First-principles data

Ca₂CrO₆Ta (P2₁/m, monoclinic)
functional: r²SCAN+U
Cr 3d orbital occupancy per atom: 4.1
barycentre of the filled part of the Cr 3d band referenced to the valence band edge Ev: -2.08 eV
Ta 5d orbital occupancy per atom: 2.4
barycentre of the filled part of the Ta 5d band referenced to the valence band edge Ev: -4.97 eV
O 2p orbital occupancy per atom: 5.1
barycentre of the filled part of the O 2p band referenced to the valence band edge Ev: -3.24 eV

Heusler Mn2VGa (Fm-3m)
functional: optB86b-vdW
length of lattice vector a: 5.770 Å
observed: a = 6.095 Å (diffraction)

NiV2Se4S2 (C2/m)
functional: r²SCAN+rVV10
nickel electric field gradient (Vzz): -7.32 ×10²¹ V/m²
EFG asymmetry (Ni): 0.32
abs(CQ) for Ni: 28.7 MHz
frequency of the uppermost Ni NQR line: 14.6 MHz
vanadium electric field gradient (Vzz): 2.33 ×10²¹ V/m²
EFG asymmetry (V): 0.51

AuSb₂Sn (Cmmm, orthorhombic)
functional: DFT (PBEsol)
E_f: -0.1 eV atom⁻¹